tetragonal HfNb2Ga2 (space group P4/mbm)
functional: PBEsol+DMFT
Sommerfeld coefficient: 7.895 mJ/(mol K²)

Y8CSe3S3 (space group R-3m)
functional: DFT-r2SCAN
energy above the convex hull: 28 meV atom⁻¹
cohesive energy: 5.63 eV per atom
DOS at EF: 0.43 per eV per atom
band-structure Sommerfeld coefficient γ_band: 15.3 mJ/(mol K²)
density: 5.03 g cm⁻³

orthorhombic YOsB4 (space group Pbam)
functional: DFT-r2SCAN
energy above the convex hull: 0.0 meV atom⁻¹
cohesive energy: 6.80 eV per atom
DOS at EF: 0.14 per eV per atom
band-structure Sommerfeld coefficient γ_band: 1.92 mJ/(mol K²)
density: 8.74 g cm⁻³
formation energy E_f calculated with spin–orbit coupling (SOC): -0.626 eV per atom

hexagonal Ti2PtAl3(10-10) (space group P63/mmc), d_slab = 4.5 Å
functional: PBEsol+DMFT
Sommerfeld coefficient: 29.610 mJ/(mol K²)

cubic VCrCoGa (space group F-43m)
functional: DFT-r2SCAN
energy above the convex hull: 130 meV atom⁻¹
cohesive energy: 4.04 eV per atom
DOS at EF: 1.01 per eV per atom
band-structure Sommerfeld coefficient γ_band: 9.48 mJ/(mol K²)
density: 7.76 g cm⁻³

TaPd (space group P4/nmm)
functional: PBEsol+DMFT
Sommerfeld coefficient: 2.316 mJ/(mol K²)

pseudolyonsite (copper(II) orthovanadate) (Cu3V2O8)
functional: DFT-r2SCAN
density ρ at T = 300 K: 4.63 g cm⁻³
static-lattice bulk modulus: 58 GPa
bulk modulus of elasticity at 0 K: 56 GPa
bulk modulus of elasticity at 300 K: 53 GPa
isobaric heat capacity at 300 K: 244 J/(mol K)
specific heat (300 K): 0.581 kJ/(kg K)
measured: Cu3V2O8 (mcbirneyite, P-1): density = 4.5 g/cm³ (calculated from X-ray cell); Cu3V2O8 (P-1): bulk modulus = 52 GPa (high-pressure synchrotron X-ray diffraction)

Ta2NbCo9 (space group R-3m), (0001) surface, 12.3 Å film
functional: PBEsol+DMFT
Sommerfeld coefficient: 72.19 mJ/(mol K²)

cubic Co21Ge2B6 (space group Fm-3m)
functional: DFT-r2SCAN
energy above the convex hull: 27 meV atom⁻¹
cohesive energy: 5.08 eV per atom
DOS at EF: 0.78 per eV per atom
band-structure Sommerfeld coefficient γ_band: 53.4 mJ/(mol K²)
density: 8.59 g cm⁻³

orthorhombic CuScZrSe4 (space group Imma)
functional: DFT-r2SCAN
energy above the convex hull: 0.0 meV atom⁻¹
cohesive energy: 4.82 eV per atom
DOS at EF: 0.015 per eV per atom
band-structure Sommerfeld coefficient γ_band: 0.28 mJ/(mol K²)
density: 5.25 g cm⁻³

trigonal ScAgSe2 (space group P-3m1)
functional: DFT-PBEsol
absolute entropy at 298.15 K: 159.68 J/(mol K)

amorphous La61Al29Ba10 oxynitride with 31% N
functional: r2SCAN+rVV10
remark: a learned potential made the glass
S_vib(300 K): 2.92 k_B per atom
E_ZPE: 58.6 meV atom⁻¹

orthorhombic HfTiNiSi3 (space group Amm2)
functional: PBEsol+DMFT
Sommerfeld coefficient: 12.324 mJ/(mol K²)

monoclinic Zn2SnAs3 (space group Cc)
functional: r2SCAN+rVV10
energy above the convex hull: 64 meV atom⁻¹
cohesive energy: 2.84 eV per atom
DOS at EF: 0.35 per eV per atom
band-structure Sommerfeld coefficient γ_band: 4.92 mJ/(mol K²)
density: 5.52 g cm⁻³
formation energy E_f calculated with spin–orbit coupling (SOC): -0.168 eV per atom

monoclinic Sr3In4Al2 (space group Cm)
functional: DFT-r2SCAN
energy above the convex hull: 20 meV atom⁻¹
cohesive energy: 2.96 eV per atom
DOS at EF: 0.26 per eV per atom
band-structure Sommerfeld coefficient γ_band: 5.49 mJ/(mol K²)
density: 5.07 g cm⁻³

Sn4Sb3Te (space group Cmmm)
functional: r2SCAN+rVV10
energy above the convex hull: 17 meV atom⁻¹
cohesive energy: 3.16 eV per atom
DOS at EF: 0.41 per eV per atom
band-structure Sommerfeld coefficient γ_band: 7.68 mJ/(mol K²)
density: 6.92 g cm⁻³
formation energy E_f calculated with spin–orbit coupling (SOC): -0.060 eV per atom

tetragonal MnIr8 (space group I4/mmm)
functional: DFT-r2SCAN
energy above the convex hull: 26 meV atom⁻¹
cohesive energy: 6.79 eV per atom
DOS at EF: 0.71 per eV per atom
band-structure Sommerfeld coefficient γ_band: 15.12 mJ/(mol K²)
density: 20.87 g cm⁻³
formation energy E_f calculated with spin–orbit coupling (SOC): -0.108 eV per atom

orthorhombic Rh2IrO6 (space group Pnnm)
functional: DFT-r2SCAN
energy above the convex hull: 98 meV atom⁻¹
cohesive energy: 4.78 eV per atom
DOS at EF: 0.50 per eV per atom
band-structure Sommerfeld coefficient γ_band: 10.53 mJ/(mol K²)
density: 8.43 g cm⁻³
formation energy E_f calculated with spin–orbit coupling (SOC): -0.896 eV per atom

cubic Zr3VO (space group Pm-3m)
functional: PBEsol+DMFT
Sommerfeld coefficient: 14.240 mJ/(mol K²)

BiNi2Se3 (space group P-3m1)
functional: DFT-r2SCAN
energy above the convex hull: 57 meV atom⁻¹
cohesive energy: 3.50 eV per atom
DOS at EF: 0.44 per eV per atom
band-structure Sommerfeld coefficient γ_band: 6.24 mJ/(mol K²)
density: 7.76 g cm⁻³
formation energy E_f calculated with spin–orbit coupling (SOC): -0.296 eV per atom

Ru4CoAu4 (space group I4/mmm), -2.4% biaxial strain in the (100) plane
functional: PBEsol+DMFT
Sommerfeld coefficient: 70.128 mJ/(mol K²)

K2Pd2NpSe4 (space group C2/m)
functional: r2SCAN+rVV10
energy above the convex hull: 66 meV atom⁻¹
cohesive energy: 4.07 eV per atom
DOS at EF: 0.57 per eV per atom
band-structure Sommerfeld coefficient γ_band: 12.06 mJ/(mol K²)
density: 6.17 g cm⁻³
formation energy E_f calculated with spin–orbit coupling (SOC): -1.123 eV per atom

BaCuScS3 (space group Cmcm)
functional: r2SCAN, harmonic, at constant volume
isochoric heat capacity at 298 K from r2SCAN harmonic lattice dynamics: 138.6 J/(mol K)

Ta24Si5.3O70.7 glass
functional: r2SCAN+rVV10
remark: a learned potential made the glass
S_vib(300 K): 2.36 k_B per atom
E_ZPE: 76.8 meV atom⁻¹

orthorhombic Zr2GeN4 (space group Pnma)
functional: PET-MAD, harmonic, at constant volume, on a structure that the potential relaxed and DFT didn't
harmonic vibrational heat capacity at T = 298 K using a machine-learning force field (MLFF): 126.7 J/(mol K)

ErCoAl3 (space group Pnma)
functional: r2SCAN, harmonic, at constant volume
isochoric heat capacity at 298 K from r2SCAN harmonic lattice dynamics: 111.5 J/(mol K)

monoclinic Sr3Th2UN6 (space group C2/m)
functional: DFT-r2SCAN
energy above the convex hull: 0.0 meV atom⁻¹
cohesive energy: 5.79 eV per atom
DOS at EF: 0.28 per eV per atom
band-structure Sommerfeld coefficient γ_band: 7.9 mJ/(mol K²)
density: 8.30 g cm⁻³
formation energy E_f calculated with spin–orbit coupling (SOC): -1.512 eV per atom

rhombohedral Hf2Co3Zn (space group R-3m)
functional: DFT-r2SCAN
energy above the convex hull: 63 meV atom⁻¹
cohesive energy: 4.97 eV per atom
DOS at EF: 0.80 per eV per atom
band-structure Sommerfeld coefficient γ_band: 11.40 mJ/(mol K²)
density: 11.58 g cm⁻³
formation energy E_f calculated with spin–orbit coupling (SOC): -0.244 eV per atom

orthorhombic Pd3Pt2Zn3 (space group Immm)
functional: DFT-r2SCAN
energy above the convex hull: 57 meV atom⁻¹
cohesive energy: 3.97 eV per atom
DOS at EF: 0.35 per eV per atom
band-structure Sommerfeld coefficient γ_band: 6.64 mJ/(mol K²)
density: 13.03 g cm⁻³
formation energy E_f calculated with spin–orbit coupling (SOC): -0.447 eV per atom

orthorhombic KCuAm2S4 (space group Cmcm)
functional: DFT-r2SCAN
energy above the convex hull: 0.0 meV atom⁻¹
cohesive energy: 4.31 eV per atom
DOS at EF: 0.60 per eV per atom
band-structure Sommerfeld coefficient γ_band: 11.36 mJ/(mol K²)
density: 6.24 g cm⁻³
formation energy E_f calculated with spin–orbit coupling (SOC): -1.699 eV per atom

tetragonal Sc2AgAl8 (space group P4/mmm)
functional: DFT-r2SCAN
energy above the convex hull: 61 meV atom⁻¹
cohesive energy: 3.90 eV per atom
DOS at EF: 0.36 per eV per atom
band-structure Sommerfeld coefficient γ_band: 9.5 mJ/(mol K²)
density: 3.56 g cm⁻³

hexagonal ScMgIn (space group P63/mmc)
functional: DFT-r2SCAN
energy above the convex hull: 0.0 meV atom⁻¹
cohesive energy: 3.10 eV per atom
DOS at EF: 0.20 per eV per atom
band-structure Sommerfeld coefficient γ_band: 1.38 mJ/(mol K²)
density: 4.62 g cm⁻³